Calculated properties

hexagonal Mg₄IrRhSn₂ (P-6m2, no. 187) | PBEsol | V/N: 19.0 Å³ per atom
Ti2MoSe2Te4 (P3m1) | rVV10 | V/N: 26.3 Å³ per atom
orthorhombic Mn₉FeZnAl₄B₁₀ (Amm2, no. 38) | r2SCAN | V/N: 9.6 Å³ per atom
cubic BaNpF₆ (Fm-3m, no. 225) | r2SCAN | V/N: 27.1 Å³ per atom
orthorhombic Ca₃Co₂O₇ (Cmc2₁, no. 36) | r2SCANh | V/N: 10.7 Å³ per atom
η-TiNi₃ | revTPSS | V/N: 11.3 Å³ per atom [expt.: volume = 11.67 Å³/atom (diffraction)]
Y2RhAl (P21/m) | r2SCAN | V/N: 23.4 Å³ per atom
orthorhombic ordered SnS₀.₇₅Te₀.₂₅ (Cmmm, no. 65), under 2 GPa pressure | SG4 | V/N: 24.3 Å³ per atom
orthorhombic TiNbWCu (Pmmm, no. 47) | rev-vdW-DF2 | V/N: 15.6 Å³ per atom
HfTiP (P-62m), -0.5% uniaxial strain along [11-20] | PET-MAD-S 1.6 (machine-learned potential) | V/N: 16.0 Å³ per atom
rhombohedral ordered Sn₀.₇₅Ge₀.₂₅Te (R3m, no. 160) | HSE06 | V/N: 31.7 Å³ per atom
orthorhombic HfNbNiSi₃ (Amm2, no. 38) | r2SCAN | V/N: 15.3 Å³ per atom
tetragonal ordered In₀.₅Al₀.₅Sb (I-42d, no. 122) | HSE06+D3 | V/N: 30.6 Å³ per atom
tetragonal Zr₆RuRh (I4/mmm, no. 139), -3.6% (001) biaxial strain | PET-MAD-S 1.6 (machine-learned potential) | V/N: 20.1 Å³ per atom
rhombohedral Li₂MoO₄ (lithium molybdate) (R-3, no. 148) | HSE06 | V/N: 13.6 Å³ per atom [expt.: volume = 13.49 Å³/atom (150 K, diffraction)]
orthorhombic AsNS₂Cl₆ (Immm, no. 71) | rev-vdW-DF2 | V/N: 23.8 Å³ per atom